Calculated properties

With r2SCAN+rVV10, we obtain for trigonal MgCdZnAs2 [P3m1, trigonal] a volume of 21.6 Å³ per atom.
Calculations on In2VSe4 [P-3m1] with r2SCAN+rVV10 yield a volume of 26.5 Å³ per atom.
Calculations on tetragonal Tl2ZnGeS4 [I-42m, tetragonal] with DFT (r2SCAN) yield a volume of 24.0 Å³ per atom.
With DFT (r2SCAN), we obtain for Ba2Pt4GeSb3 [P-4m2] (+2.4% biaxial strain in the (110) plane) a volume of 23.9 Å³ per atom.
Calculations on monoclinic Cu2HgSiSTe2Se [Cm, monoclinic] with hybrid DFT (HSE06) yield a volume of 24.8 Å³ per atom.
Calculations on tetragonal BaPdZnSb2 [P4/nmm, tetragonal] with DFT (PBEsol) yield a volume of 24.4 Å³ per atom.
With r2SCAN+rVV10, we obtain for KAgAmTe3 [Cmcm] a volume of 32.6 Å³ per atom.
With DFT (r2SCAN), we obtain for TlSrF5 [C2/c] a volume of 13.4 Å³ per atom.
With PET-OMAD-S (machine-learned potential), we obtain for cubic spinel trigermanium tetranitride (uniaxially strained by +2% along [001]) a volume of 10.0 Å³ per atom.
With DFT (r2SCAN), we obtain for tetragonal BaAl2Ge2 [I4/mmm, tetragonal] a volume of 23.8 Å³ per atom. In the lab, BaAl2Ge2 (I4/mmm) shows a volume of 23.56 Å³/atom (diffraction).
Calculations on trigonal Mg3Hg3Se4Te2 [P3m1, trigonal] (under 1 GPa) with DFT (PBEsol) yield a volume of 29.0 Å³ per atom.
With r2SCAN+SOC, we obtain for rhombohedral Mg2Be3STe4 [R3m, rhombohedral] a volume of 25.1 Å³ per atom.
With r2SCAN+rVV10, we obtain for Sc3In2Te6 [C2/m] a volume of 30.8 Å³ per atom.
Calculations on trigonal disodium hexafluoroiridate [P-31m, trigonal] (under 15 GPa) with DFT (PBEsol) yield a volume of 10.9 Å³ per atom.
Calculations on ZnMoN2 [P63mc] with r2SCAN+SOC yield a volume of 10.5 Å³ per atom.
Calculations on orthorhombic Ti3Te [Cmcm, orthorhombic] with DFT (PBEsol) yield a volume of 17.9 Å³ per atom.
Calculations on monoclinic Rb2KInBr4 [P2/m, monoclinic] (uniaxially strained by +1% along [001]) with DFT (r2SCAN) yield a volume of 39.0 Å³ per atom.
With DFT (r2SCAN), we obtain for monoclinic Sr2Ca3Ag4 [P21/c, monoclinic] a volume of 30.0 Å³ per atom.
With r2SCAN+U, we obtain for trigonal cobalt(II) aluminate [P3m1, trigonal] a volume of 9.5 Å³ per atom.
Calculations on tetragonal RbFeCoP2 [I-4m2, tetragonal] with DFT (r2SCAN) yield a volume of 19.4 Å³ per atom.
With rev-vdW-DF2, we obtain for cubic molybdenum dinitride [Fd-3m, cubic] a volume of 26.0 Å³ per atom.
With DFT (r2SCAN), we obtain for orthorhombic RuSn2 [Cmce, orthorhombic] a volume of 20.8 Å³ per atom. Experiment gives RuSn2 (I4/mcm) a volume of 19.37 Å³/atom (diffraction).
Calculations on monoclinic RuPd3Ge4 [Pm, monoclinic] with DFT (PBEsol) yield a volume of 15.4 Å³ per atom.
Calculations on monoclinic Sn3Si3N8 [C2, monoclinic] (uniaxially strained by +1.5% along [001]) with DFT (r2SCAN) yield a volume of 12.1 Å³ per atom.
Calculations on Lu2Sn2O7 [Fd-3m] with hybrid DFT (HSE06) yield a volume of 12.4 Å³ per atom.
With DFT (r2SCAN), we obtain for Ca3Ni4Zn4 [I-43m] a volume of 17.9 Å³ per atom.
With r2SCAN0, we obtain for orthorhombic lithium gallium disulfide a volume of 19.9 Å³ per atom. In experiments on LiGaS2 (Pna21), the volume is 20.01 Å³/atom (diffraction).
With DFT (r2SCAN), we obtain for tetragonal Y3Sb2Te [I4/mmm, tetragonal] a volume of 29.7 Å³ per atom.
With DFT (r2SCAN), we obtain for hexagonal Ti3PbC2 [P63/mmc, hexagonal] a volume of 13.7 Å³ per atom.
Calculations on GaTeBr [Pmn21] with HSE06+D3 yield a volume of 30.7 Å³ per atom.
With DFT (PBEsol), we obtain for cubic trilithium bismuthide a volume of 18.3 Å³ per atom.
With DFT (PBEsol), we obtain for tetragonal Sc2Ga [I4/mmm, tetragonal] a volume of 20.1 Å³ per atom.